trigonal SrRuCoO6 (P312, No. 149) | PBEsol | lattice constant a: 5.033 Å | lattice constant c: 5.217 Å | density: 4.986 g/cm³ | mean distance to the nearest neighbour: 1.928 Å
Y6CuZn5 (Immm) | r2SCAN | resistivity times mean free path along worst axis: 15.2 ×10⁻¹⁶ Ω m²
hexagonal BaSr2Y6O12 (P-6, No. 174) | r2SCAN (remark: signs depend on the cell's orientation) | Pockels coefficient (r22): 0.56 pm/V | Pockels coefficient (r11): -0.08 pm/V
triclinic Ge4SeS3 (P-1, No. 2), electrons | HSE06 with spin–orbit coupling | highest power factor over relaxation time (300 K): 27 ×10¹⁰ W/(m K² s) | highest power factor over relaxation time (600 K): 60 ×10¹⁰ W/(m K² s) | highest power factor over relaxation time (900 K): 87 ×10¹⁰ W/(m K² s)
monoclinic NH4NaPO3F·H2O (Pc, No. 7), holes | r2SCAN with spin–orbit coupling (remark: The holes are so heavy that they may hop rather than move in bands, which the calculation assumes) | highest power factor over relaxation time (300 K): 3.6 ×10¹⁰ W/(m K² s) | highest power factor over relaxation time (600 K): 2.4 ×10¹⁰ W/(m K² s) | highest power factor over relaxation time (900 K): 1.7 ×10¹⁰ W/(m K² s)
tetragonal YVO4 (I41/amd, No. 141) | r2SCANh | electronic permittivity: 3.81 | lowest optical vibration at Γ: 95 cm⁻¹ | highest vibration at Γ, with the longitudinal shift: 987 cm⁻¹
rhombohedral Mo2O3 (R-3c, No. 167) | GW (G0W0 from r2SCAN) | calculated band gap: 1.92 eV
ZnV2O6 (Pbcn), Ni on Zn's site | r2SCAN with HSE06 band edges | unpaired electrons (charge +2): 0.00 | unpaired electrons (charge +1): 1 | unpaired electrons (charge 0): 2 | unpaired electrons (charge -1): 1
hexagonal Hf3PdCoNiAl3 (P-6, No. 174) | PET-OMat-S (machine-learned potential) | volume: 16.2 Å³/atom
hexagonal Y3Mg3Pt2Au (P-62m, No. 189) | r2SCAN | states at the Fermi level per eV per atom of its element (Y 4d): 1.34 | states at the Fermi level per eV per atom of its element (Pt 5d): 0.17 | states at the Fermi level per eV per atom of its element (Au 5d): 0.070
K3(CO3)F (R-3c), (10-14) surface, ending in K over O | r2SCAN | outer atoms move out from slab middle (K): -0.21 Å
O3-NaRhO2, holes | r2SCAN with spin–orbit coupling (remark: The undoped crystal's own electrons and holes change the coefficient by 10 μV/K or more up to 10¹⁸ per cm³ at 900 K, and the second set's often at heavier doping and lower temperature too. Those values hang on the gap, and on giving electrons and holes the same relaxation time. r2SCAN usually makes a gap too narrow. HSE06 gives these bands a gap of 3.22 eV; The holes are so heavy that they may hop rather than move in bands, which the calculation assumes) | Seebeck coefficient at 300 K (doping 1e+18 per cm³): 823 μV/K | Seebeck coefficient at 300 K (doping 1e+19 per cm³): 624 μV/K | Seebeck coefficient at 300 K (doping 1e+20 per cm³): 426 μV/K | Seebeck coefficient at 300 K (doping 1e+21 per cm³): 229 μV/K
monoclinic PdAuSe4 (C2/m, No. 12) | r2SCAN | absorption of a small sphere in water (400 to 700 nm): 14 μm²/μm³ | absorption of a small sphere in water (700 to 1350 nm): 2.8 μm²/μm³
hexagonal FrVI3 (P63/mmc, No. 194) | r2SCAN+U+rVV10 | mean electron mass: 3.40 m_e
tetragonal KAgF4 (I4/mcm, No. 140) | r2SCAN | electron density of states mass: 10 m_e | effective density of conduction states at 300 K: 7.9e+20 per cm³ | distance to the next conduction band: 0.01 eV | hole mass: 4.9 m_e | hole density of states mass: 5.0 m_e | effective density of valence states at 300 K: 2.8e+20 per cm³
Mg2PdIn8 (P4/mmm) | r2SCAN | permittivity at 633 nm (ε1): -36 | permittivity at 633 nm (ε2): 20
tetragonal Pb3SnTe4 (P4/mmm, No. 123), electrons | r2SCAN with spin–orbit coupling (remark: The undoped crystal's own electrons and holes change the coefficient by 10 μV/K or more up to 10¹⁹ per cm³ at 300 K, up to 10¹⁹ at 600 K and up to 10²⁰ at 900 K, and the second set's often at heavier doping and lower temperature too. Those values hang on the gap, and on giving electrons and holes the same relaxation time. r2SCAN usually makes a gap too narrow. HSE06 gives these bands a gap of 0.06 eV) | highest power factor over relaxation time (with a coefficient of at least 100 microvolt per K, 300 K): 2.9 ×10¹⁰ W/(m K² s) | highest power factor over relaxation time (with a coefficient of at least 100 microvolt per K, 600 K): 18 ×10¹⁰ W/(m K² s) | highest power factor over relaxation time (with a coefficient of at least 100 microvolt per K, 900 K): 56 ×10¹⁰ W/(m K² s)
tetragonal CaHf2Pd9 (P4/mmm, No. 123) | r2SCAN | shear modulus: 71.5 GPa | Young's modulus: 186 GPa | Poisson ratio: 0.30 | density: 11.6 g/cm³ | hydrostatic bulk modulus: 154 GPa | universal anisotropy index: 0.28
triclinic C7H7BrN2S (P-1, No. 2) | HSE06 | calculated band gap: 4.33 eV
hexagonal Nd3MnBi5 (P63/mcm, No. 193) | r2SCAN+rVV10 | volume: 28.7 Å³/atom; vs measured: volume 28.09 Å³/atom (193 K, diffraction)
orthorhombic CaAg3In2 (Cmcm, No. 63) | r2SCAN | interband ε2 (0.5 eV): 107 | interband ε2 (0.75 eV): 64 | interband ε2 (1 eV): 38 | interband ε2 (1.25 eV): 25 | interband ε2 (1.5 eV): 20 | interband ε2 (2 eV): 17
rhombohedral Fe6Co (R-3m, No. 166) | r2SCAN | net moment: 2.50 μB/atom
TlSe-type InGaSe2 (I4/mcm, No. 140) | HSE06 with spin–orbit coupling | hole mass in the heaviest direction: 2.3 m_e | hole density of states mass: 0.82 m_e | effective density of valence states at 300 K: 1.9e+19 per cm³
CuAu-I ordered InGaAs2, V_{In}–V_{As} center, ordered mixed crystal | HSE06 | net spin moment (charge +1): 1 μB | net spin moment (charge 0): 0 μB